Calculations on SiO2: α-quartz with 1 N, 2 Na and 2 H added, and 1 O removed, in charge state +1, structure 37e6e7 with our DFT code (PBEsol) yield an energy relative to the initial configuration of 0.18 eV.
With r2SCAN+rVV10, we obtain for AlRuO$_{4}$ in C2/m an E$_{f}$ of -2.02 eV per atom.
Calculations on ScMgB in P-3m1 with DFT-r2SCAN yield an E$_{f}$ of -0.45 eV per atom.
With vdW-DF-cx, we obtain for LuSI in Pmmn a net spin moment of 0.00 Bohr magnetons per atom.
Calculations on zinc silicon nitride in R3m with GW (G₀W₀@PBE) yield a calculated direct gap E$_{g}$,dir of 2.010 eV.
With GFN1-xTB (tight binding), we obtain for sulfur-site phosphorus (PS) (site 1 of 4) in TaMo$_{3}$S$_{8}$ in Pmm2 (1 in 16) a near-Fermi-level density of states (DOS, window half-width ≈ 0.4 eV) of 0.301 states/eV per atom.
Experimentally, SnS (Pnma) has a volume of 24.31 Å³/atom (diffraction). With DFT-PBEsol, we obtain for SnS in P42/mmc an average volume per atom of 25.5 A^3/atom.
With DFT-r2SCAN, we obtain for Mo$_{8}$P$_{5}$ in Pm a centroid of the occupied molybdenum d states of -3.03 eV.
Calculations on Ca$_{2}$MgAl$_{3}$ in R-3m with DFT-r2SCAN yield a ρ of 2.27 g/cm3, an energy above the lowest-energy combination of other phases of 25 meV/atom, a cohesive energy (E$_{coh}$) of 3.06 eV per atom and an electronic DOS g(E$_{F}$) of 0.48 per eV per atom.
Calculations on V2NbCN2 in Immm with WC (remark: doubtful: it includes the strain energy of another functional's geometry) yield an E$_{f}$ of -1.10 eV per atom.
With PBE+D3(BJ), we obtain for a sheet of WSTe in P-3m1 (1 layer) a cleavage energy E$_{cl}$ of 0.60 J m⁻².
Calculations on Ca–S in Ga32In4N36 with VASP (HSE06 on PBE+U geometries) yield an energy level above the valence-band maximum (VBM) of 0.5239 eV, a classical barrier for hole capture of 0.0174 eV, a log₁₀ of the hole capture rate constant of -7.03 cm³/s and a photoluminescence energy of 1.90 eV.